Crystal  Symmetry  Case  Theory  Atomic volume [Å³/atom]  observed
K2NiF4-type C2S  -  uniaxial strain ε = +2.4% along [110]  rigid-ion Morse (force field)  11  unstrained Ca2SiO4 (P21/c): volume 12.38 Å³/atom (diffraction)
La3Cu3Bi4  I-43d  -  DFT-r2SCAN  26  -
SnGeSi4  P3m1  -  DFT (LDA)  22  -
VAl4  Cm  -  DFT-r2SCAN  15  -
ordered Cd0.2Zn0.8S0.6Te0.4  R3m  pressurized to 4 GPa  DFT-r2SCAN  23  -
germanium monoselenide (GeSe)  P3m1  -  rVV10  27  GeSe (Pnma): volume 22.91 Å³/atom (diffraction)
NH4Sb(PO4)F·H2O  P-1  -  r2SCAN+rVV10  10  -
TlNpF5  Immm  -  r2SCAN+U  24  -
CuAl  Pm  -  DFT-PBEsol  13  CuAl (C2/m): volume 14.03 Å³/atom (diffraction)
Ti2TaN3  I4/mmm  -  DFT-r2SCAN  10  -
PdPtH6  R-3  under biaxial strain of +0.8% in the (10-10) plane  DFT-HSE06  9  -
Ruddlesden–Popper Ho2Ti2O5S2  -  -  DFT-r2SCAN  15  -